| crystal | space group | functional | result | expt. |
|---|---|---|---|---|
| Ca2Ir2GeSi | P4mm | r2SCAN | bare Drude plasma energy 3.62 eV; smallest principal value of unscreened ħω_p 3.46 eV; lowest plasmon energy ħω_pl 14.76 eV; fraction of incident sunlight absorbed by an opaque specimen 53 %; fraction of daylight transmitted by a 10-nm-thick film 32 %; width of the photon-energy range with hyperbolic dispersion 0.00 eV | - |
| monoclinic Sr₄Rh₂Zn₃ | C2/m | r2SCAN | bare Drude plasma energy 3.00 eV; smallest principal value of unscreened ħω_p 2.45 eV; lowest plasmon energy ħω_pl 6.05 eV; localized surface plasmon resonance quality factor −ε_1/ε_2 at 633 nm 0.29; fraction of incident sunlight absorbed by an opaque specimen 44 %; fraction of daylight transmitted by a 10-nm-thick film 42 % | - |
| tetragonal Zr₄PdZn | P4/mmm | r2SCAN | bare Drude plasma energy 3.66 eV; smallest principal value of unscreened ħω_p 3.07 eV; lowest plasmon energy ħω_pl 15.28 eV; localized surface plasmon resonance quality factor −ε_1/ε_2 at 633 nm 0.05; fraction of incident sunlight absorbed by an opaque specimen 40 %; fraction of daylight transmitted by a 10-nm-thick film 17 % | - |
| MgPtAl3 | Pnma | r2SCAN | bare Drude plasma energy 4.33 eV; smallest principal value of unscreened ħω_p 3.27 eV; lowest plasmon energy ħω_pl 16.40 eV; localized surface plasmon resonance quality factor −ε_1/ε_2 at 633 nm 0.31; fraction of incident sunlight absorbed by an opaque specimen 31 %; fraction of daylight transmitted by a 10-nm-thick film 16 % | - |
| Y3Mg3Zn2Al | P-62m | r2SCAN | bare Drude plasma energy 3.05 eV; smallest principal value of unscreened ħω_p 2.74 eV; lowest plasmon energy ħω_pl 12.39 eV; localized surface plasmon resonance quality factor −ε_1/ε_2 at 633 nm 0.32; fraction of incident sunlight absorbed by an opaque specimen 38 %; fraction of daylight transmitted by a 10-nm-thick film 24 % | - |
| cubic NbMnRuZn | F4̄3m | r2SCAN | bare Drude plasma energy 2.66 eV; lowest plasmon energy ħω_pl 15.39 eV; fraction of incident sunlight absorbed by an opaque specimen 42 %; fraction of daylight transmitted by a 10-nm-thick film 14 %; interband ε_2 averaged over 800–2500 nm 37 | - |
| hexagonal Rh₅PdSn₃ | P6₃/mcm | r2SCAN | bare Drude plasma energy 2.98 eV; smallest principal value of unscreened ħω_p 2.34 eV; lowest plasmon energy ħω_pl 17.33 eV; localized surface plasmon resonance quality factor −ε_1/ε_2 at 633 nm 0.21; fraction of incident sunlight absorbed by an opaque specimen 42 %; fraction of daylight transmitted by a 10-nm-thick film 28 % | - |
| Mg2AgN | Cmcm | r2SCAN | bare Drude plasma energy 4.35 eV; smallest principal value of unscreened ħω_p 1.32 eV; lowest plasmon energy ħω_pl 11.62 eV; fraction of incident sunlight absorbed by an opaque specimen 40 %; width of the photon-energy range with hyperbolic dispersion 1.24 eV | - |
| orthorhombic Y₃Rh₂Ge₃ | Cmcm | r2SCAN | bare Drude plasma energy 2.92 eV; smallest principal value of unscreened ħω_p 2.13 eV; lowest plasmon energy ħω_pl 15.55 eV; fraction of incident sunlight absorbed by an opaque specimen 50 %; fraction of daylight transmitted by a 10-nm-thick film 33 %; width of the photon-energy range with hyperbolic dispersion 0.00 eV | - |
| rhombohedral CaLa₃Rh₈ | R3m | r2SCAN | bare Drude plasma energy 3.73 eV; smallest principal value of unscreened ħω_p 3.56 eV; lowest plasmon energy ħω_pl 10.19 eV; localized surface plasmon resonance quality factor −ε_1/ε_2 at 633 nm 0.47; fraction of incident sunlight absorbed by an opaque specimen 37 %; fraction of daylight transmitted by a 10-nm-thick film 24 % | - |
| Ca6InGa | I4/mmm | r2SCAN | bare Drude plasma energy 4.16 eV; smallest principal value of unscreened ħω_p 3.94 eV; lowest plasmon energy ħω_pl 9.95 eV; localized surface plasmon resonance quality factor −ε_1/ε_2 at 633 nm 1.7; fraction of incident sunlight absorbed by an opaque specimen 29 %; fraction of daylight transmitted by a 10-nm-thick film 61 % | - |
| monoclinic La₂YScSb₄ | P2/m | r2SCAN+rVV10 | bare Drude plasma energy 1.73 eV; smallest principal value of unscreened ħω_p 1.67 eV; lowest plasmon energy ħω_pl 14.21 eV; fraction of incident sunlight absorbed by an opaque specimen 59 %; fraction of daylight transmitted by a 10-nm-thick film 35 %; width of the photon-energy range with hyperbolic dispersion 0.00 eV | - |
| monoclinic Sc₂Ti₃TaN₆ | C2/m | r2SCAN | bare Drude plasma energy 5.26 eV; smallest principal value of unscreened ħω_p 4.41 eV; lowest plasmon energy ħω_pl 2.70 eV; transparency window width above the plasmon energy 0.00 eV; localized surface plasmon resonance quality factor −ε_1/ε_2 at 633 nm 2.8; fraction of incident sunlight absorbed by an opaque specimen 27 % | - |
| monoclinic KFeTc₂O₈ | C2/m | r2SCAN+U | bare Drude plasma energy 1.21 eV; smallest principal value of unscreened ħω_p 0.40 eV; lowest plasmon energy ħω_pl 0.75 eV; transparency window width above the plasmon energy 0.21 eV; fraction of incident sunlight absorbed by an opaque specimen 84 %; fraction of daylight transmitted by a 10-nm-thick film 95 % | - |
| monoclinic CaC | C2/m | r2SCAN+rVV10 | bare Drude plasma energy 3.24 eV; smallest principal value of unscreened ħω_p 1.57 eV; lowest plasmon energy ħω_pl 2.56 eV; transparency window width above the plasmon energy 0.79 eV; localized surface plasmon resonance quality factor −ε_1/ε_2 at 633 nm 0.46; fraction of incident sunlight absorbed by an opaque specimen 49 % | - |
| Sc5Ni2Pt | I4/mcm | r2SCAN | bare Drude plasma energy 2.06 eV; smallest principal value of unscreened ħω_p 1.74 eV; lowest plasmon energy ħω_pl 12.35 eV; localized surface plasmon resonance quality factor −ε_1/ε_2 at 633 nm 0.12; fraction of incident sunlight absorbed by an opaque specimen 44 %; fraction of daylight transmitted by a 10-nm-thick film 30 % | - |
| NbSe2 | R-3m | r2SCAN+rVV10 | bare Drude plasma energy 4.04 eV; smallest principal value of unscreened ħω_p 1.79 eV; lowest plasmon energy ħω_pl 20.41 eV; fraction of incident sunlight absorbed by an opaque specimen 56 %; fraction of daylight transmitted by a 10-nm-thick film 67 %; width of the photon-energy range with hyperbolic dispersion 0.44 eV | NbSe2 (P63/mmc): plasma energy 1.21 eV (along c, conductivity sum rule to 8) |
| Nb2VRu | P4/mmm | r2SCAN | bare Drude plasma energy 5.30 eV; smallest principal value of unscreened ħω_p 4.58 eV; lowest plasmon energy ħω_pl 10.89 eV; localized surface plasmon resonance quality factor −ε_1/ε_2 at 633 nm 0.11; fraction of incident sunlight absorbed by an opaque specimen 36 %; fraction of daylight transmitted by a 10-nm-thick film 18 % | - |
| Mg6AlBi | Amm2 | r2SCAN | bare Drude plasma energy 5.64 eV; smallest principal value of unscreened ħω_p 5.30 eV; lowest plasmon energy ħω_pl 11.90 eV; localized surface plasmon resonance quality factor −ε_1/ε_2 at 633 nm 1.1; fraction of incident sunlight absorbed by an opaque specimen 19 %; fraction of daylight transmitted by a 10-nm-thick film 14 % | - |
| orthorhombic BaBiP | Cmcm | r2SCAN+rVV10 | bare Drude plasma energy 5.51 eV; smallest principal value of unscreened ħω_p 0.67 eV; lowest plasmon energy ħω_pl 11.54 eV; localized surface plasmon resonance quality factor −ε_1/ε_2 at 633 nm 1.8; fraction of incident sunlight absorbed by an opaque specimen 38 % | - |
| tetragonal Sr₅Pd₂Ag | I4/mcm | r2SCAN | bare Drude plasma energy 2.41 eV; smallest principal value of unscreened ħω_p 2.25 eV; lowest plasmon energy ħω_pl 6.48 eV; localized surface plasmon resonance quality factor −ε_1/ε_2 at 633 nm 0.53; fraction of incident sunlight absorbed by an opaque specimen 42 %; fraction of daylight transmitted by a 10-nm-thick film 43 % | - |
| orthorhombic Er₂Al₃Ge₄ | Cmce | r2SCAN | bare Drude plasma energy 3.75 eV; smallest principal value of unscreened ħω_p 1.90 eV; lowest plasmon energy ħω_pl 16.18 eV; fraction of incident sunlight absorbed by an opaque specimen 36 %; fraction of daylight transmitted by a 10-nm-thick film 12 %; width of the photon-energy range with hyperbolic dispersion 0.00 eV | - |
| tetragonal ScPdGa₅ | P4/mmm | r2SCAN | bare Drude plasma energy 5.99 eV; smallest principal value of unscreened ħω_p 4.15 eV; lowest plasmon energy ħω_pl 14.48 eV; localized surface plasmon resonance quality factor −ε_1/ε_2 at 633 nm 0.06; fraction of incident sunlight absorbed by an opaque specimen 35 %; fraction of daylight transmitted by a 10-nm-thick film 15 % | - |
| hexagonal Ti₂TaAlC₂ | P6₃/mmc | r2SCAN | bare Drude plasma energy 3.06 eV; lowest plasmon energy ħω_pl 18.35 eV; fraction of incident sunlight absorbed by an opaque specimen 47 %; fraction of daylight transmitted by a 10-nm-thick film 25 %; width of the photon-energy range with hyperbolic dispersion 0.00 eV; interband ε_2 averaged over 800–2500 nm 31 | - |
| ScIrPdZn | F-43m | r2SCAN | bare Drude plasma energy 4.22 eV; lowest plasmon energy ħω_pl 13.08 eV; localized surface plasmon resonance quality factor −ε_1/ε_2 at 633 nm 0.52; fraction of incident sunlight absorbed by an opaque specimen 36 %; fraction of daylight transmitted by a 10-nm-thick film 33 %; interband ε_2 averaged over 800–2500 nm 54 | - |
| trigonal BiAlS₂ | P3m1 | r2SCAN+rVV10 | bare Drude plasma energy 4.98 eV; smallest principal value of unscreened ħω_p 0.41 eV; lowest plasmon energy ħω_pl 1.68 eV; interband absorption edge 1.67 eV; transparency window width above the plasmon energy 0.00 eV; fraction of incident sunlight absorbed by an opaque specimen 49 % | - |
| orthorhombic Sr₆In₅Ga | Cmmm | r2SCAN | bare Drude plasma energy 5.34 eV; smallest principal value of unscreened ħω_p 5.20 eV; lowest plasmon energy ħω_pl 10.12 eV; localized surface plasmon resonance quality factor −ε_1/ε_2 at 633 nm 0.96; fraction of incident sunlight absorbed by an opaque specimen 33 %; fraction of daylight transmitted by a 10-nm-thick film 39 % | - |
| orthorhombic BaCuMg₂S₄ | Cmcm | r2SCAN | bare Drude plasma energy 1.75 eV; smallest principal value of unscreened ħω_p 0.82 eV; lowest plasmon energy ħω_pl 14.32 eV; fraction of incident sunlight absorbed by an opaque specimen 79 %; fraction of daylight transmitted by a 10-nm-thick film 89 %; width of the photon-energy range with hyperbolic dispersion 0.06 eV | - |
| tetragonal Zr₂PtIn | P4/mmm | r2SCAN | bare Drude plasma energy 4.44 eV; smallest principal value of unscreened ħω_p 4.02 eV; lowest plasmon energy ħω_pl 13.73 eV; fraction of incident sunlight absorbed by an opaque specimen 43 %; fraction of daylight transmitted by a 10-nm-thick film 29 %; width of the photon-energy range with hyperbolic dispersion 0.00 eV | - |
| monoclinic BaPtAs₂ | P2/m | r2SCAN+rVV10 | bare Drude plasma energy 2.27 eV; smallest principal value of unscreened ħω_p 1.57 eV; lowest plasmon energy ħω_pl 11.23 eV; fraction of incident sunlight absorbed by an opaque specimen 59 %; fraction of daylight transmitted by a 10-nm-thick film 34 %; width of the photon-energy range with hyperbolic dispersion 0.00 eV | - |
| Rh3PdGe4 | Pm | r2SCAN | bare Drude plasma energy 3.57 eV; smallest principal value of unscreened ħω_p 1.88 eV; lowest plasmon energy ħω_pl 19.61 eV; fraction of incident sunlight absorbed by an opaque specimen 50 %; fraction of daylight transmitted by a 10-nm-thick film 20 %; width of the photon-energy range with hyperbolic dispersion 0.01 eV | - |
| orthorhombic YMg₅Rh₆ | Cmmm | r2SCAN | bare Drude plasma energy 5.44 eV; smallest principal value of unscreened ħω_p 5.23 eV; lowest plasmon energy ħω_pl 14.44 eV; localized surface plasmon resonance quality factor −ε_1/ε_2 at 633 nm 0.37; fraction of incident sunlight absorbed by an opaque specimen 35 %; fraction of daylight transmitted by a 10-nm-thick film 31 % | - |